Computed values

1. Ca3Cu9Al2 (Immm): r²SCAN energy above hull 62 meV/atom, cohesive energy 3.61 eV/atom, states at Fermi level 0.42 per eV per atom, unenhanced Sommerfeld coefficient 14.0 mJ/(mol K²), density 5.16 g/cm³
2. ZrIr (Cmcm): r²SCAN vibrational entropy (50 K) 8.8 J/(mol K), vibrational entropy (100 K) 27.4 J/(mol K), vibrational entropy (200 K) 56.2 J/(mol K), vibrational entropy (298 K) 74.8 J/(mol K), vibrational entropy (600 K) 108.8 J/(mol K), vibrational entropy (1000 K) 134.2 J/(mol K)
3. monoclinic strontium tungsten oxide (SrWO4) (P2/c, no. 13): PET-OMAD-S (machine-learned potential) lowest optical phonon at the zone centre (negative if imaginary) 74.10 cm⁻¹, mean linear thermal expansion coefficient at 300 K 14.29 10⁻⁶/K, mean Grüneisen parameter at 300 K 1.439, heat capacity at constant pressure at 300 K 117.00 J/(mol K), entropy at 298.15 K 132.90 J/(mol K) [lab value: SrWO4 (I41/a): linear thermal expansion coefficient = 5.86 10⁻⁶/K (in the basal plane, 303 K, quoted from Deshpande and Suryanarayana), heat capacity = 125.5 J/(mol K) (298 K); SrWO4 (tetragonal, I41/a): standard entropy = 138 J/(mol K)]
4. CsCl-type LuCd: r²SCAN energy above hull 0.0 meV/atom, cohesive energy 3.02 eV/atom, states at Fermi level 0.60 per eV per atom, unenhanced Sommerfeld coefficient 2.84 mJ/(mol K²), density 9.87 g/cm³
5. trigonal Ba$_3$Rh$_2$HfO$_9$ (P$\bar{3}$m1, no. 164): r²SCAN isochoric heat capacity (50 K) 61 J/(mol K), isochoric heat capacity (100 K) 156 J/(mol K), isochoric heat capacity (200 K) 266 J/(mol K), isochoric heat capacity (298 K) 312 J/(mol K), isochoric heat capacity (600 K) 356 J/(mol K), isochoric heat capacity (1000 K) 368 J/(mol K)
6. Rh-Ni-In compound RhNiIn2 (Fm-3m, no. 225): PBEsol+DMFT electronic heat capacity coefficient γ 6.588 mJ/(mol K²)
7. Sc3Au2In (P4/mmm): r²SCAN energy above hull 17 meV/atom, cohesive energy 4.30 eV/atom, states at Fermi level 0.69 per eV per atom, unenhanced Sommerfeld coefficient 9.72 mJ/(mol K²), density 8.73 g/cm³, formation energy with spin-orbit coupling -0.772 eV/atom
8. orthorhombic Cr$_6$BC$_3$ (Amm2, no. 38): r²SCAN energy above hull 41 meV/atom, cohesive energy 5.04 eV/atom, states at Fermi level 0.51 per eV per atom, unenhanced Sommerfeld coefficient 12.1 mJ/(mol K²), density 6.46 g/cm³